Simulation summary

crystal	symmetry	case	method	remark	result	observed
Mg2Pt3O8	C2/m	Cl on O's site, site 4i at 0.4 0 0.63	r2SCAN with HSE06 band edges	further charges may be stable	E_ZPL (hole capture, initial charge 0) 1.98 eV; Franck–Condon relaxation energy on hole trapping by the 0 charge state 0.42 eV; mean energy of the phonons coupled to hole capture by a centre of charge 0 59 meV; S (Huang–Rhys, lower bound) for h⁺ capture at q = 0 7.1; classical activation barrier to radiationless hole capture at a centre of charge 0 1.47 eV; peak photon energy emitted if hole capture by the 0 charge state is radiative 1.57 eV	-
glassy Si32.5La6.7O32.2N28.6	-	-	r2SCAN+rVV10	a learned potential made the glass; this method failed its lab check; its conductivities tend to be low	κAF(300 K) 0.875 W/(m·K); 300 K thermal diffusivity 0.450 mm²/s	-
Fe2CoB2	P4/mbm, no. 127	-	r2SCAN	-	formation enthalpy -0.2 eV atom⁻¹	-
RaCrN3	P21/m, no. 11	-	r2SCAN	-	⟨q_Bader⟩(Ra) 1.53 e; ⟨q_Bader⟩(Cr) 1.56 e; ⟨q_Bader⟩(N) -1.03 e	-
La2ScIr4Ga3	P-4m2, no. 115	-	r2SCAN	-	main component Vzz of the EFG tensor at La -2.98 ×10²¹ V/m²; quadrupole asymmetry parameter for lanthanum 0.19; La quadrupolar coupling constant CQ (absolute value) 14.8 MHz; position of the highest-frequency peak in the lanthanum NQR spectrum 3.16 MHz; main component Vzz of the EFG tensor at Sc 1.57 ×10²¹ V/m²; quadrupole asymmetry parameter for scandium 0.00	-
RbKBrI	P4/mmm	(110) surface, 13.8 Å film	r2SCAN	-	E_surf 0.1 J m⁻²	-
coesite (silica)	-	+0.8% biaxial strain parallel to (010)	r2SCAN	-	hole effective mass (harmonic mean over directions) 3.699 m0; strain energy Es 0.889 meV/atom; half-trace of the in-plane stress tensor (compression negative) 1.994 GPa	-
CoFeBrCl4	C2/m	-	r2SCAN+U+rVV10	-	T_ord (mean field) 199 K; asymptotic Curie temperature -213 K; total magnon bandwidth W_mag 31 meV; fastest spin-wave speed 8.0 km/s	-
YAl2B2N5	Imm2, no. 44	-	r2SCAN	-	mean atomic volume 9 Å^3/atom	-
MgAs4	P41212, no. 92	T = 300 K	r2SCAN	-	phonon thermal conductivity along the a axis 3.2 W/(m·K); κL,b 3.2 W/(m·K); κL along c 2.4 W/(m·K)	-
AgZn5	Amm2, no. 38	-	r2SCAN	-	main component Vzz of the EFG tensor at Ag 1.68 ×10²¹ V/m²; quadrupole asymmetry parameter for silver 0.98	-
ordered PbSe0.5S0.25Te0.25	Cmmm, no. 65	-	r2SCAN	-	minimum optical phonon frequency ω_min at the Γ point (imaginary modes negative) 15.94 cm^-1	-
InGaSeS2	Cmc21, no. 36	-	r2SCAN+rVV10	-	average on-site IFC (In) 122 N/m; average on-site IFC (Ga) 175 N/m; average on-site IFC (Se) 128 N/m; average on-site IFC (S) 131 N/m	-
Y5Rh2In	I4/mcm, no. 140	-	r2SCAN	-	Drude plasma frequency 2.22 eV; root-mean-square Fermi velocity 2.44 ×10⁵ m/s; ρ0 × λ 26.7 ×10⁻¹⁶ Ω m²; ħω_p,min 2.17 eV; largest principal plasma frequency 2.31 eV; best-axis ρλ 24.0 ×10⁻¹⁶ Ω m²	-
Ba2Zn15In2	R-3m, no. 166	-	r2SCAN	-	PDOS(EF) of barium 5d orbitals per eV per atom of Ba 0.52; PDOS(EF) of zinc 3d orbitals per eV per atom of Zn 0.004; PDOS(EF) of indium 5s orbitals per eV per atom of In 0.017; PDOS(EF) of indium 5p orbitals per eV per atom of In 0.21	-
Ti6Ru6OsAl	R-3m, no. 166	-	r2SCAN	-	mean atomic volume 14 Å^3/atom	-
Sr3Zn2In2Ge4	P-3m1	-	r2SCAN	-	colour parameter L* 77; CIE a* 3; b* value -2; C*ab 3	-
PbGaAlTe4	P4/nbm, no. 125	-	LDA	-	B0 35 GPa	-
Ba2WO5	P1, no. 1	-	HSE06	-	calculated band-gap energy 4.4 eV	Ba2WO5 (Pnma): band gap 3.9 eV (powder, UV-vis diffuse reflectance)
BaNb7O9	P4/mmm	-	r2SCAN	-	ħΩ_p 3.0 eV; rms electron speed at EF 0.46 ×10⁶ m/s; electronic density of states N(EF) for both spin directions 0.20 per eV per atom; λep 0.30; electron-phonon coupling parameter for transport 0.33; energy below which phonons contribute 50% of the transport coupling constant λtr 26 meV	-
Zn2P3Cl	C2/c	-	HSE06	-	calculated band-gap energy 2.5 eV	-
Bi2Sb4Se3Te6	P3m1, no. 156	Pb-for-Bi substitution (PbBi) (next to 6 Te), 1-in-6 replacement	r2SCAN+rVV10	-	substitution energy E_sub 0.0 eV	-
Zr3FeAl3Sn2	P-62m, no. 189	119Sn Mössbauer spectrum	r2SCAN	-	isomer shift at Sn nuclei (CaSnO3 or SnO2 standard) 1.61 mm/s; quadrupole splitting ΔEQ of Sn 0.64 mm/s; main component Vzz of the EFG tensor at Sn -7.68 ×10²¹ V/m²; quadrupole asymmetry parameter for tin 0.00	-
Ni3Sn-type Sc3In	-	-	r2SCAN	-	absorption cross section per particle volume (C_abs/V) for a small sphere immersed in water, 400 to 700 nm 20 μm²/μm³; absorption cross section per particle volume (C_abs/V) for a small sphere immersed in water, 700 to 1350 nm 5.2 μm²/μm³	-
yttrium heptatantalate (YTa7O19)	P-6c2, no. 188	-	r2SCAN	-	bulk modulus B 201 GPa	-
MoN on ZnTe(001)	-	-	r2SCAN with HSE06 band edges	this method failed a lab check: a barrier's change between two contacts on one III–V crystal; this method failed a lab check: a barrier's change between two nitrides or other such compounds on Si or Ge	Schottky barrier to the conduction band 1.30 eV; Schottky barrier to the valence band 0.660 eV	-
Ba7Bi3O2	I4/mmm, no. 139	-	r2SCAN+rVV10	-	Drude plasma frequency 1.78 eV; root-mean-square Fermi velocity 3.26 ×10⁵ m/s; ρ0 × λ 52.5 ×10⁻¹⁶ Ω m²; ħω_p,min 1.14 eV; largest principal plasma frequency 2.03 eV; best-axis ρλ 40.6 ×10⁻¹⁶ Ω m²	-
Sr2Rh4Sn3Bi	P-4m2, no. 115	neutral Sr monovacancy (VSr), 30 atoms/cell	r2SCAN	-	mean outward NN displacement Δr around the defect -0.015 Å; largest host-atom relaxation distance 0.096 Å	-
Ca7NbSi4O17F	Pc	-	r2SCAN	-	⟨q_Bader⟩(Ca) 1.64 e; ⟨q_Bader⟩(Nb) 2.87 e; ⟨q_Bader⟩(Si) 3.31 e; ⟨q_Bader⟩(O) -1.57 e; ⟨q_Bader⟩(F) -0.86 e	-
Pb4GeTe5 (110) surface	I4, no. 79	7.1 Å thin film	rev-vdW-DF2	-	surface electron affinity 3.5 eV	-
Sr2ZnNi2(PO4)4	P1	-	r2SCAN+U	-	B0 73 GPa	-
KPuVBr6	P-31c, no. 163	-	r2SCAN+U	-	E above hull 26 meV/atom; crystallographic density Dx 4.24 g cm⁻³	-